Ba1 Cu1 O3 Y1 (Cmcm) / r2SCAN / r2SCAN band gap without spin-orbit coupling 3.19 eV
La1 Na3 Te6 Y2 (C2/m) / HSE06 / calculated lowest direct bandgap 2.43 eV / bandgap calculated with spin–orbit coupling (SOC) 1.61 eV / calculated minimum direct band gap with spin-orbit coupling 2.30 eV
Ag2 Ba1 Sr1 (Fm-3m) / r2SCAN / color coordinate L* 66 / CIELAB a* 3 / CIE b* -18 / C* 19
Ni1 O6 Te1 Zn2 (C2/c) / r2SCAN+U shifted to the HSE06 gap / static refractive index n(0) 2.02 / clamped-ion dielectric permittivity ε(∞) 4.06 / real part of the complex refractive index at 589 nm 2.07 / Δn(λ → ∞) 0.040 / 589 nm birefringence 0.036 / energy at which direct absorption first reaches 1 per micrometre 3.14 eV
rhombohedral GeTe / r2SCAN+rVV10 / cell volume per atom 27.2 Å3/atom [lab value: GeTe (Fm-3m): volume 27.16 Å³/atom (diffraction)]
Al1 W3 (Cmmm) / r2SCAN / σ_abs/V for a small spherical nanoparticle in water at λ = 400–700 nm 9.8 μm²/μm³ / σ_abs/V for a small spherical nanoparticle in water at λ = 700–1350 nm 4.7 μm²/μm³
CsBa2Nb3O10 (P4/mmm) / r2SCAN / clamped-ion dielectric permittivity ε(∞) 4.40 / phonon contribution to the static permittivity 127 / refractive index n 2.10 / refractive index anisotropy (Δn) 0.169 / electronic zero-frequency reflectivity R(0) 0.126 / clamped-ion polarisability 31.7 Å³ per formula unit
Ba2 Bi2 In2 P1 (C2/m) / r2SCAN+D3(BJ) / calculated band gap 0.00 eV
Ca1 Mg3 Zn8 (R3m) / r2SCAN / width of the hyperbolic region 0.00 eV / interband ε_2 averaged over 800–2500 nm 73
Ti2Pd3In (P-3m1) / r2SCAN / d_NN(Ti–Pd) 2.59 Å / d_NN(Pd–In) 2.75 Å
Hf1 S3 Se3 Sn2 (P3m1) / HSE06+D3(BJ) / minimum optical phonon frequency ω_min at the Γ point (imaginary modes negative) 23.88 cm^-1
Fe1 Na3 S3 (P21/c), T/K = 300 / r2SCAN / size of cubic forces relative to harmonic forces in per cent for classical thermal motion 23 / four-phonon percentage of the total scattering rate of heat-carrying phonons 19 / percentage of lattice thermal conductivity from wave-like tunnelling 34
Br3 Hg1 In2 Se2 (P-1) / a learned potential, on a structure that the potential relaxed and DFT didn't / MLIP-relaxed volume (no DFT relaxation) 32.18 Å3/atom / MLIP formation energy (MLIP-relaxed structure, no DFT relaxation) -0.698 eV atom⁻¹ / ΔE_MLIP vs. competing phases (MLIP-relaxed, not DFT-relaxed) 59 meV/atom
Co1 O6 Te1 Zn1 (P-31c) / r2SCAN+U / mean on-site interatomic force constant (IFC) for Zn 90 N/m / mean on-site interatomic force constant (IFC) for Co 510 N/m / mean on-site interatomic force constant (IFC) for Te 665 N/m / mean on-site interatomic force constant (IFC) for O 244 N/m
HgZn4S3Se2 (Imm2) / PET-OMat-S (machine-learned potential) / isotropic shear modulus μ (Hill approximation) 27.27 GPa / Hill-averaged Young's modulus 70.90 GPa / Poisson's ratio (Voigt–Reuss–Hill average) 0.300 / polycrystalline P-wave velocity 4.277 km/s / transverse acoustic velocity v_T in polycrystalline form 2.287 km/s / Debye temperature from elastic constants 268.1 K
Ti3SeBr7 (P3) / r2SCAN+U+rVV10 shifted to the HSE06 gap / refractive index perpendicular to the c axis at 589 nm 2.55 / c-axis refractive index at 589 nm 2.26
C16H10ClCuN5O (P-1) / r2SCAN+rVV10 / average partial charge on copper by Bader partitioning 1.11 e / average partial charge on carbon by Bader partitioning 0.18 e / average partial charge on oxygen by Bader partitioning -1.19 e / average partial charge on nitrogen by Bader partitioning -0.67 e / average partial charge on hydrogen by Bader partitioning 0.09 e / average partial charge on chlorine by Bader partitioning -0.28 e
Ba3 S1 Se2 (Immm), T/K = 300 / r2SCAN+rVV10 / phonon thermal conductivity in the a direction inside one 100 nm grain 3.5 W/mK / lattice thermal conductivity along the b axis within a single 100 nm grain 3.6 W/mK / intragrain lattice thermal conductivity along c for a grain size of 100 nm 3.0 W/mK
Ni4 Pd1 Pt4 (I4/mmm) / r2SCAN + spin-orbit coupling / orbital magnetic moment of platinum with spins along the a axis 0.055 μ_B
K1 Rb1 Sb2 Zn2 (P-3m1) / r2SCAN+rVV10 / Sb 5s orbital occupancy per atom 1.8 / mean energy of the filled antimony 5s states measured from the valence band edge -9.03 eV / Sb 5p orbital occupancy per atom 4.6 / mean energy of the filled antimony 5p states measured from the valence band edge -1.91 eV
Ir1 Ni1 P2 Y1 (I-4m2) / PBEsol / calculated band gap 0.00 eV
Rh3 Sc1 Zn2 (P-3m1) / r2SCAN / elastic modulus c11 285 GPa / elastic modulus c12 128 GPa / elastic modulus c13 115 GPa / elastic modulus c33 301 GPa / elastic modulus c44 65.0 GPa / elastic modulus c14 15.6 GPa
I3 In1 Sr1 (Cmcm) / HSE06 / calculated lowest direct bandgap 3.71 eV / bandgap calculated with spin–orbit coupling (SOC) 3.37 eV / calculated minimum direct band gap with spin-orbit coupling 3.57 eV
Ag1 Bi3 Li2 Se6 (C2/m) / r2SCAN shifted to the HSE06 gap / static refractive index n(0) 3.67 / clamped-ion dielectric permittivity ε(∞) 13.5 / real part of the complex refractive index at 589 nm 4.95 / Δn(λ → ∞) 0.162 / 589 nm birefringence 0.682 / energy at which direct absorption first reaches 1 per micrometre 1.67 eV
Pt(111) on YOF(0001) (rhombohedral oxyfluoride structure) / r2SCAN+rVV10 (remark: this method failed a lab check: a work of adhesion's change between two substrates) / interface separation energy 0.54 J/m^2 / work of adhesion (lesser of the work of separation and twice the metal surface energy) 0.54 J/m^2 / Young contact angle θ_Y 138 deg
O4 Pu1 Th1 (R-3m) / r2SCAN+U / absolute local spin moment on Pu including SOC 3.52 μ_B / total spin moment (SOC included) 3.86 μB per formula unit
Cu2 Mg1 S3 Se1 Si1 (Cm), sulfur-site fluorine, position 2a, x/a = 0.89, y/b = 0, z/c = 0.73 / DD-RSH-CAM / (+1/-1) level relative to the valence band maximum 2.14 eV / (+1/-1) level's depth below the conduction band minimum 1.23 eV
rock-salt InN (Fm-3m), conduction-band electrons / r2SCAN + spin-orbit coupling (remark: The undoped crystal's own electrons and holes change the coefficient by 10 μV/K or more up to 10¹⁸ per cm³ at 600 K and up to 10¹⁹ at 900 K, and the second set's often at heavier doping and lower temperature too. Those values hang on the gap, and on giving electrons and holes the same relaxation time. r2SCAN usually makes a gap too narrow. HSE06 gives these bands a gap of 0.96 eV) / maximum power factor divided by relaxation time at 900 K with a Seebeck coefficient magnitude of at least 100 μV/K 5.7 ×10¹⁰ W/(m K² s)
C1 Ca1 O5 Te1 (Pbca) / r2SCAN / one-dimensional r.m.s. amplitude of vibration of calcium atoms at 298 K 0.090 Å / one-dimensional r.m.s. amplitude of vibration of carbon atoms at 298 K 0.088 Å / one-dimensional r.m.s. amplitude of vibration of tellurium atoms at 298 K 0.082 Å / one-dimensional r.m.s. amplitude of vibration of oxygen atoms at 298 K 0.106 Å
B1 O1 V3 (Cmcm) / r2SCAN / cell volume per atom 9.9 Å3/atom
Co1 F6 Ge1 (R-3) / HSE06 / calculated lowest direct bandgap 5.23 eV
amorphous cobalt-tantalum-phosphorus (65 at.% Co, 16 at.% Ta and 19 at.% P) / r2SCAN (remark: a learned potential made the glass; this method failed its lab check) / vibrational contribution to the thermal conductivity at room temperature 0.64 W/mK